HSE gives Y2MgIrO6 (R3) a highest Ir on-site moment magnitude within atom-centered spheres of 0.51 μ_B.
HSE gives CuMn2CrO6 (P1, triclinic) a highest Mn on-site moment magnitude within atom-centered spheres of 3.33 μ_B, a highest Cr on-site moment magnitude within atom-centered spheres of 2.38 μ_B and a highest Cu on-site moment magnitude within atom-centered spheres of 0.73 μ_B.
In the lab, KMnCl3 (Pnma) shows an ordered moment of 3.78 μB (β, for Mn, spiral magnetic structure). HSE predicts that KMnCl3 (Pnma) has a highest Mn on-site moment magnitude within atom-centered spheres of 4.49 μ_B.
HSE predicts that AgPd3F9 (C2/c, monoclinic) has a highest Pd on-site moment magnitude within atom-centered spheres of 0.63 μ_B.
HSE gives O1-LiTiS2 a highest Ti on-site moment magnitude within atom-centered spheres of 0.77 μ_B.
HSE predicts that K3Na2OsO6 (C2/m, monoclinic) has a highest Os on-site moment magnitude within atom-centered spheres of 0.43 μ_B.
HSE predicts that IrBr2F2 (Cmmm, orthorhombic) has a highest Ir on-site moment magnitude within atom-centered spheres of 0.41 μ_B.
HSE predicts that MnAu2F8 (P2_1/c, monoclinic) has a highest Mn on-site moment magnitude within atom-centered spheres of 4.22 μ_B.
HSE gives Ba3YZr2O9 (P-3m1, trigonal) a highest O on-site moment magnitude within atom-centered spheres of 0.13 μ_B.
HSE gives (O2)Mn2F9 (C2/c) a highest Mn on-site moment magnitude within atom-centered spheres of 2.46 μ_B and a highest O on-site moment magnitude within atom-centered spheres of 0.29 μ_B.
HSE predicts that CrF3·9H2O (R3, rhombohedral) has a highest Cr on-site moment magnitude within atom-centered spheres of 2.45 μ_B.
HSE predicts that HgCoBr4 (P-42c, tetragonal) has a highest Co on-site moment magnitude within atom-centered spheres of 2.62 μ_B.
HSE predicts that CaMg14CrO16 (Pmmm, orthorhombic) has a highest Cr on-site moment magnitude within atom-centered spheres of 3.17 μ_B.
HSE gives CrV2O6 (P4_2/mnm, tetragonal) a highest Cr on-site moment magnitude within atom-centered spheres of 2.36 μ_B, a highest V on-site moment magnitude within atom-centered spheres of 0.60 μ_B and a highest O on-site moment magnitude within atom-centered spheres of 0.12 μ_B.
Experiment gives CuBr2 (C2/m) an ordered moment of 0.39 μB (for Cu, 1.8 K, neutron powder diffraction). HSE gives CuBr2 (C2/m, monoclinic) a highest Cu on-site moment magnitude within atom-centered spheres of 0.56 μ_B and a highest Br on-site moment magnitude within atom-centered spheres of 0.15 μ_B.
HSE gives ZnNi2O3(O2) (C2/m) a highest Ni on-site moment magnitude within atom-centered spheres of 1.42 μ_B and a highest O on-site moment magnitude within atom-centered spheres of 0.42 μ_B.
HSE predicts that Nb2MoO6 (C2/m) has a highest Mo on-site moment magnitude within atom-centered spheres of 1.59 μ_B and a highest Nb on-site moment magnitude within atom-centered spheres of 0.31 μ_B.
HSE predicts that Na2SrMnBr6 (R3, rhombohedral) has a highest Mn on-site moment magnitude within atom-centered spheres of 4.58 μ_B.
HSE gives Cu2ScO4 (I4_1/a, tetragonal) a highest Cu on-site moment magnitude within atom-centered spheres of 0.70 μ_B.
HSE predicts that Ca2La2CuTi3O12 (P4/mmm, tetragonal) has a highest Cu on-site moment magnitude within atom-centered spheres of 0.68 μ_B.
HSE predicts that Mn2Pt2O7 (Fd-3m, cubic) has a highest Mn on-site moment magnitude within atom-centered spheres of 3.84 μ_B and a highest O on-site moment magnitude within atom-centered spheres of 0.32 μ_B.
HSE gives KCoFe2Br8 (P1, triclinic) a highest Fe on-site moment magnitude within atom-centered spheres of 3.91 μ_B, a highest Co on-site moment magnitude within atom-centered spheres of 2.64 μ_B and a highest Br on-site moment magnitude within atom-centered spheres of 0.16 μ_B.
HSE predicts that FeHCl4 (P2_1/m, monoclinic) has a highest Fe on-site moment magnitude within atom-centered spheres of 3.87 μ_B and a highest Cl on-site moment magnitude within atom-centered spheres of 0.20 μ_B.
HSE gives Cs4Rb2ZnCoO5 (Cm, monoclinic) a highest Co on-site moment magnitude within atom-centered spheres of 2.41 μ_B and a highest O on-site moment magnitude within atom-centered spheres of 0.16 μ_B.
HSE gives Rb2KWS4 (I-4, tetragonal) a highest W on-site moment magnitude within atom-centered spheres of 0.47 μ_B.
HSE predicts that MgMn(CO3)2 (R-3, rhombohedral) has a highest Mn on-site moment magnitude within atom-centered spheres of 4.33 μ_B.
HSE gives Fe2PuCl8 (C2/m, monoclinic) a highest Pu on-site moment magnitude within atom-centered spheres of 4.45 μ_B, a highest Fe on-site moment magnitude within atom-centered spheres of 3.63 μ_B and a highest Cl on-site moment magnitude within atom-centered spheres of 0.12 μ_B.
HSE predicts that V4O7F5 (P1, triclinic) has a highest V on-site moment magnitude within atom-centered spheres of 0.71 μ_B and a highest O on-site moment magnitude within atom-centered spheres of 0.11 μ_B.
HSE gives Li3MnF5 (P-1, triclinic) a highest Mn on-site moment magnitude within atom-centered spheres of 4.22 μ_B.
HSE predicts that C26H18Br4CuN4O2 (P-1, triclinic) has a highest Cu on-site moment magnitude within atom-centered spheres of 0.61 μ_B and a highest Br on-site moment magnitude within atom-centered spheres of 0.10 μ_B.
HSE gives NiRu3Sb8 (P2/m, monoclinic) a highest Ru on-site moment magnitude within atom-centered spheres of 0.35 μ_B.
HSE predicts that Sr4CrRe2O12 (R-3m, rhombohedral) has a highest Cr on-site moment magnitude within atom-centered spheres of 2.36 μ_B and a highest Re on-site moment magnitude within atom-centered spheres of 0.21 μ_B.